First-principles data

hexagonal trilithium antimonide | GGA-PBEsol | theoretical smallest direct gap: 1.837 eV; vs observed: Li3Sb (Fm-3m): smallest direct gap = 3.1 eV (film, optical)
NaScF$_{4}$ (sodium tetrafluoroscandate) (No. 9) | r²SCAN | energy of formation: -3.84 eV/atom
olivine LiScGeO$_{4}$ | the RPA on formation and cohesion (on PBEsol's orbitals) | cohesive energy by the RPA: 5.32 eV per atom | formation energy by the RPA: -2.69 eV per atom
ZrPtGe (No. 216) | PW91 | theoretical band gap: 1.19 eV
AlB2-type ThNi$_{2}$ | r²SCAN+rVV10 | density: 10.81 g/cm³ | cohesive energy: 5.74 eV/atom | states at Fermi level: 1.081 per eV per atom
CrO (chromous oxide) (No. 13) | r²SCAN+U | volume: 11.5 Å³/atom
HfReBeB (Amm2) | r²SCAN | phonon-limited resistivity at 300 K: 28.3 μΩ cm
Nd$_{3}$Zn$_{3}$Ge$_{4}$ (No. 220) | r²SCAN+rVV10 | bulk modulus: 76 GPa